First-principles data

We ran r²SCAN+rVV10 on LiAg2VO4 (P-42c) and found that its formation energy from the elements is -1.64 eV per atom.
We ran DFT (PBE) on CdZrCSe (P3m1) and found that its computed minimum direct band gap is 1.134 eV.
When C11b Ti2Pd (biaxial ε_∥ = +1.5%, (001) plane) is calculated with r2SCAN meta-GGA, the lowest optical-branch frequency at the BZ center (negative for an imaginary mode) is 148.1 cm-1, the phonon-induced electrical resistivity parallel to the basal plane at 300 K is 13.95 μΩ cm, the 300 K lattice-scattering resistivity along c is 21.97 μΩ cm, the electron-phonon coupling strength λ is 0.288 and the mean free path l_e of conduction electrons at 300 K is 7.665 nm.
When SrCa(O2)2 (P2/c) is calculated with HSE06 hybrid DFT, the static dielectric constant is 8.6.
When GaSb grown at 550 °C (anion share 0.5) with Be at a doping level of 10^18.85 cm⁻³ is calculated with HSE (33% exact exchange) defect energies in mass action (remark: an upper limit), the compensating charge density (log10 of the value in cm⁻³) is 12.
When rhombohedral Sb (R-3m) (+1% biaxial strain in the (0001) plane) is calculated with optB88-vdW, the V/N is 32.4 Å³ per atom. Measurements on unstrained Sb (R-3m) find a volume of 30.20 Å³/atom (diffraction).
We ran LDA (VWN) on a (010) slab of titanium monosilicide (Cmmm) (8.3 Å thick layer) (remark: doubtful: it includes the strain energy of another functional's geometry) and found that its surface energy σ is 1.51 J m⁻².
We ran r²SCANh on KNa2BN2 (I4/mmm) and found that its magnetic moment per atom is 0.00 μ_B/atom.